Simulation summary

A7 elemental antimony
functional: PET-OMAD-S (machine-learned potential)
cell volume per atom: 30 Å^3/atom
measured: volume = 29.96 Å³/atom (4 K, diffraction)

lithium lanthanum orthosilicate (LiLaSiO4) in P21/c, no. 14
functional: DFT (r2SCAN)
ΔEf: -3.2 eV atom⁻¹

ScAlN2 in P4/mmm, +1.2% uniaxial strain along [110]
functional: DFT (LDA)
calculated Eg: 0.5 eV

layered lithium iron dioxide in R-3m, no. 166
functional: derived from harmonic phonons (r²SCAN+U, with PBE+U's Born charges)
harmonic volumetric heat capacity at 298 K (r2SCAN+U): 3.52 MJ/(m³·K)

MoGe in P-6m2, no. 187
functional: PET-OMAD-S (machine-learned potential)
ΔEf: -0.1 eV atom⁻¹

rocksalt barium monotelluride in Fm-3m, no. 225, +2% (001) biaxial strain
functional: HSEsol
calculated direct gap Eg,dir: 2.642 eV

NaScHfO4 in Amm2, no. 38
functional: DFT (r2SCAN)
theoretical density: 6.08 g/cm^3
cohesive energy (E_coh): 6.59 eV atom⁻¹

Y2ZrO5 in P-1, no. 2
functional: DFT (r2SCAN)
theoretical density: 5.30 g/cm^3
cohesive energy (E_coh): 7.32 eV atom⁻¹

ordered TlBiTe1.5Se0.5 in Cm, no. 8
functional: DFT-PBE
calculated Eg: 0.4 eV

LiAc2BiO6 in P21/c, no. 14
functional: DFT (r2SCAN)
cell volume per atom: 14 Å^3/atom

nickel(III) oxyhydroxide (NiO(OH)) in C2/c, no. 15
functional: r²SCAN+U
ΔEf: -1.0 eV atom⁻¹
measured: NiO(OH) (phase not stated): formation enthalpy = -391.2 kJ/mol (298 K)

β-gallium monoselenide, 2D sheet, 2-layer slab
functional: PBE+D3(BJ)
cleaving energy: 0.3 J m-2

PtPdNi2Si4 in Pm, no. 6, under biaxial strain of +2.4% in the (100) plane, other dimensions fixed
functional: DFT-PBEsol
D(E) averaged from about 0.4 eV below to about 0.4 eV above EF: 0.304 states/eV per atom
strain energy: 18.43 meV per atom
average in-plane stress (tensile positive): 8.674 GPa

Th4MoReC4 in Cm, no. 8
functional: DFT (r2SCAN)
ΔEf: -0.3 eV atom⁻¹

ordered Al0.5Ga0.5N in R-3m, no. 166
functional: WC
average electron effective mass: 0.33 m_e

Y2GeSiO7 in Cm
functional: DFT-PBEsol
static dielectric constant: 10

6R-lead diiodide
functional: rev-vdW-DF2
theoretical density: 5.97 g/cm^3
ΔE vs. competing phases: -632 meV per atom
measured: PbI2 (hexagonal, layered, P-3m1): density = 6.2 g/cm³

rutile ZnF2 in P42/mnm, at 8 GPa
functional: DFT-PBEsol
cell length a: 4.591 angstrom
c lattice constant: 3.101 angstrom
theoretical density: 5.252 g/cm^3
nearest-neighbor distance averaged over all atoms: 1.965 angstrom
shortest F–neighbor distance in the first coordination shell: 1.965 angstrom
longest center-to-vertex distance in the F coordination polyhedron: 2.011 angstrom
measured: ZnF2 (P42/mnm) at ambient pressure: density = 4.95 g/cm³ (298 K); ZnF2 (tetragonal, P42/mnm) at ambient pressure: a = 4.703, c = 3.133 Å

ordered Hf0.25Zr0.75N in P4/mmm, no. 123
functional: DFT-PBEsol
cell length a: 3.212 angstrom
c lattice constant: 9.073 angstrom
theoretical density: 9.018 g/cm^3
nearest-neighbor distance averaged over all atoms: 2.256 angstrom

ordered Sc0.5In0.5N in R3m, no. 160, at a pressure of 5 GPa
functional: DFT (LDA)
harmonic average of the effective mass of holes over crystal directions: 0.942 m_e

LuAgSe2 in P-421m, no. 113, gap: HSE06, wavelength: 589, thickness: 500
functional: DFT (r2SCAN)
calculated Kane energy parameter of the lowest vertical band-to-band transition: 0.00 eV

KGdPd6 in P4/mmm, no. 123
functional: DFT (r2SCAN)
maximum local magnetic moment: 7.00 Bohr magnetons
magnetic polarization J: 0.00 T
absolute spin polarisation at the Fermi level: 0.0 %
min(E_non-FM) − EFM: 0.0 meV per magnetic atom

Na5Mn6Pd12O36 in Cm, no. 8
functional: r²SCAN+U
remark: the magnetic order is undecided
maximum local magnetic moment: 3.32 Bohr magnetons
magnetic polarization J: 0.11 T
absolute spin polarisation at the Fermi level: 100 %
min(E_non-FM) − EFM: -6 meV per magnetic atom

Lu2Ni2Zn15 in R-3m
functional: PBEsol, quasi-harmonic to first order
PBEsol coefficient of linear thermal expansion (CLTE) at room temperature, averaged over the three axes: 18.6 10⁻⁶/K
average Grüneisen parameter at room temperature (PBEsol): 2.08
(∂P/∂T)_V at room temperature from PBEsol: 5.73 MPa/K